First-principles data

S4Y2Zn (#62), calculated at 600 K
functional: r²SCAN
frequency ω at which the normalized cumulative κ_L of 100 nm grains reaches 50%: 50 cm^-1
frequency ω at which the normalized cumulative κ_L of 100 nm grains reaches 90%: 137 cm^-1

Mg8RuGa2 (C2/m)
functional: r²SCAN
L*: 84
colour parameter a*: -1
CIELAB yellow-blue coordinate b*: -3
chroma C*: 3

zincblende boron nitride, defect pair of C replacing B and Si replacing B
functional: HSE06
pairing energy for p-type limit, E_F = E_v (positive means attraction): -0.82 eV
pairing energy for E_F = E_v + E_g/2 (positive means attraction): -0.82 eV
pairing energy for n-type limit, E_F = E_c (positive means attraction): 1.82 eV
pairing energy for neutral pair from neutral constituents (positive means attraction): 2.68 eV

C22H18CdN8O8 (P-1)
functional: r2SCAN+rVV10
number of electrons in occupied 4d states per Cd atom: 10
occupied Cd 4d band center relative to the valence band maximum: -6.49 eV
number of electrons in occupied 2p states per C atom: 2.7
occupied C 2p band center relative to the valence band maximum: -5.07 eV
number of electrons in occupied 2p states per O atom: 4.5
occupied O 2p band center relative to the valence band maximum: -3.13 eV

H4Pr2S (#166)
functional: r²SCAN
number of electrons in occupied 5d states per Pr atom: 1.9
occupied Pr 5d band center relative to the valence band maximum: -3.26 eV
number of electrons in occupied 1s states per H atom: 1.2
occupied H 1s band center relative to the valence band maximum: -3.24 eV
number of electrons in occupied 3p states per S atom: 4.7
occupied S 3p band center relative to the valence band maximum: -2.97 eV

H4Th2Tl (#140)
functional: r²SCAN
distance between nearest hydrogen atoms: 1.99 Å
shortest Th–H distance: 2.34 Å
shortest Tl–H distance: 3.13 Å

LaPaGe2O8 (I-4m2)
functional: r²SCAN
energy above the ground-state hull: 54 meV atom⁻¹
cohesive energy of the solid: 6.25 eV/atom
mass per unit volume: 6.35 g/cm³
formation energy with SOC: -2.856 eV/atom

AgPRb2S4 (#2)
functional: r2SCAN+rVV10
Ag-site V_zz: 11.5 ×10²¹ V/m²
asymmetry parameter η of the Ag EFG tensor: 0.35
P-site V_zz: -1.12 ×10²¹ V/m²
asymmetry parameter η of the P EFG tensor: 0.61

GeNiSm (#62)
functional: r²SCAN
optical dielectric constant (real part, 633 nm): 4.2
optical dielectric constant (imaginary part, 633 nm): 14

LaCuSe2 (P21/c), F on Se's site, site 4e at 0.09 0.72 0.5, in the growth that favours it most
functional: r2SCAN with HSE06 band edges
midgap formation energy: 1.55 eV

Sc6Cu5Au (Cmmm)
functional: r²SCAN
number of electrons in occupied 3d states per Sc atom: 1.9
Sc 3d-band center vs. E_F (occupied states): -1.94 eV
number of electrons in occupied 3d states per Cu atom: 9.7
Cu 3d-band center vs. E_F (occupied states): -3.31 eV
number of electrons in occupied 5d states per Au atom: 9.5
Au 5d-band center vs. E_F (occupied states): -5.55 eV

AuLa5Te4 (#87)
functional: r2SCAN+rVV10
absorption cross section per particle volume (C_abs/V) for a small sphere immersed in water, 400 to 700 nm: 18 μm²/μm³
absorption cross section per particle volume (C_abs/V) for a small sphere immersed in water, 700 to 1350 nm: 14 μm²/μm³

Au2CdSn (#225)
functional: WC
mean atomic volume: 20 Å³/atom

amorphous La0.7Ti0.3O1.41N0.16 on GaN
functional: r2SCAN with hybrid band edges
remark: a learned potential made the glass
valence band offset (VBO, hole barrier): 0.154 eV

BaN2Si (#122), (110) biaxial strain, ε = +2.4%
functional: GW (G0W0 from r2SCAN)
calculated min. direct gap: 3.751 eV
lab value: unstrained BaN2Si (Cmce): band gap = 4.1 eV (powder, diffuse reflectance)

VTa2NbC4 (R-3m), (11-20) surface, 7.7 Å film
functional: r²SCAN
surface energy γ: 3.4 J/m2